Task: estimate the r²SCAN+rVV10 result for monolayer MoxW1−xSe2 (x = 0.25) stacked on monolayer MoSeS.
Answer: adhesion energy 17.49 meV/Å², d_int 3.464 Å and interface dipole (ID) -0.067 eV

Task: estimate the r2SCAN meta-GGA result for triclinic Zr4O5N2 in P1, no. 1.
Answer: energy above the convex hull 7 meV atom⁻¹, cohesive energy Ec 7.36 eV/atom and volumetric mass density 5.97 g/cm^3

Task: estimate the r²SCAN+rVV10 result for monoclinic CH6N2OS in P21/c, no. 14.
Answer: electron DOS effective mass 2.8 m₀, conduction band effective density of states Nc at room temperature 1.2e+20 cm^-3, energy difference between the first and second conduction bands 0.12 eV, mh 22 m₀, density of states effective mass of holes 26 m₀ and NV (300 K) 3.3e+21 cm^-3

Task: estimate the HSE06 hybrid DFT result for monoclinic BaNbO2(AsO4) in P21/c, no. 14.
Answer: calculated smallest direct gap 5.30 eV and calculated fundamental gap including spin–orbit effects 5.27 eV

Task: estimate the PBE0 result for cubic uranium trisilicide (USi3) in Pm-3m, no. 221.
Answer: volume 16.2 Å³/atom
As measured, it has a volume of 16.36 Å³/atom (diffraction).

Q: What does HSE03 give for monoclinic GeSi2C3 in Cm, no. 8 (biaxially strained by -1% in the (001) plane)?
A: The calculated Eg (direct) is 2.553 eV.

Q: What does r²SCAN+rVV10 give for Sr2MgSb2 in Cmc21?
A: The band gap pressure coefficient is -109 meV/GPa, the calculated band gap volume deformation potential is 3.58 eV, the calculated volume deformation potential of the minimum direct band gap is 3.24 eV and the hydrostatic bulk modulus is 32.8 GPa.

Q: What does r²SCAN+rVV10 give for rhombohedral Pt2Te3 in R-3m, no. 166?
A: The interband contribution to ε2 at 0.5 eV is 67, the interband contribution to ε2 at 0.75 eV is 59, the interband contribution to ε2 at 1 eV is 58, the interband contribution to ε2 at 1.25 eV is 44, the interband contribution to ε2 at 1.5 eV is 33 and the interband contribution to ε2 at 2 eV is 29.

Q: What does HSE06 hybrid DFT give for rhombohedral K3NaIrO6 in R-3c, no. 167?
A: The calculated smallest direct gap is 1.34 eV.

Q: What does r2SCAN meta-GGA give for tetragonal ErBi2O4I in P4/mmm, no. 123?
A: The vibrational free energy at 50 K is 45 meV atom⁻¹, the vibrational free energy at 100 K is 41 meV atom⁻¹, the vibrational free energy at 200 K is 24 meV atom⁻¹, the vibrational free energy at 298 K is -2 meV atom⁻¹, the vibrational free energy at 600 K is -122 meV atom⁻¹ and the vibrational free energy at 1000 K is -338 meV atom⁻¹.

Task: estimate the TM result for tetragonal ZrIn3 in I4/mmm, no. 139 (remark: doubtful: it includes the strain energy of another functional's geometry).
Answer: formation energy -0.34 eV/atom

Task: estimate the r2SCAN meta-GGA result for Zr3Ru3Ge2B in P-62m.
Answer: bulk modulus 197 GPa